Q: What does r2SCAN+rVV10 give for yttrium bromide (YBr3) [R-3]?
A: The electron mass (in the ab plane) is 1.4 m_e and the electron mass (along c) is 27 m_e.

Task: estimate the r2SCAN+rVV10 result for the CuAl (11-2) [C2/m]/CuInTe2 (110) [I-42d] interface.
Answer: shortest distance across 2.47 Å and interface dipole -0.08 eV

Q: What does HSE06 give for half-Heusler NiHoSb (remark: 4f levels left out)?
A: The calculated least direct gap is 1.54 eV, the calculated band gap with spin-orbit coupling is 0.43 eV and the calculated least direct gap with spin-orbit coupling is 1.46 eV.
Experiment gives it a band gap of 0.15 eV (thermal activation gap).

Q: What does r2SCAN+U+rVV10 give for K2MnCl4 [P21/c]?
A: The magnetisation is 0.29 T.

Q: What does HSE06 give for barium copper magnesium selenide (BaCuMg2Se4) [Cmcm]?
A: The calculated band gap is 0.00 eV.

Task: estimate the r2SCAN result for vanadium nitride (VN) [I4/mmm].
Answer: shear modulus 148.2 GPa and Young's modulus 375 GPa
In experiments on VN (Fm-3m), the shear modulus is 159 GPa (isotropic average). In experiments on VN (NaCl type, Fm-3m), the Young's modulus is 357 GPa.

Q: What does r2SCAN give for intermetallic MnFe2Pd2Ni7 [Pmm2]?
A: The density of states within about 0.4 eV of the Fermi level is 0.567 states/eV per atom, the spin polarisation near the Fermi level is -50.14 % and the largest spin moment on one atom is 3.712 μB.

Task: estimate the r2SCAN result for bismuth indium oxide (BiInO4) [P2/c].
Answer: mean Bader charge (Bi) 2.63 e, mean Bader charge (In) 2.04 e and mean Bader charge (O) -1.17 e